Computed values

Q: What does TPSSh give for InGaSTe2 (Cc)?
A: The calculated band gap is 2.02 eV.

Task: estimate the HSE06 result for Cs3BaMg2H9 (P-3m1).
Answer: calculated band gap 3.55 eV

Task: estimate the r²SCAN result for ScCu2Zn4 (I4/mmm).
Answer: calculated band gap 0.00 eV

Q: What does HSE06 give for CaIrO3-type MgGeO3 (+2% biaxial strain in the (100) plane)?
A: The calculated band gap is 4.43 eV.
In the lab, unstrained MgGeO3 (Pbca) shows an optical gap of 5.68 eV (polycrystal, 295 K, diffuse reflectance).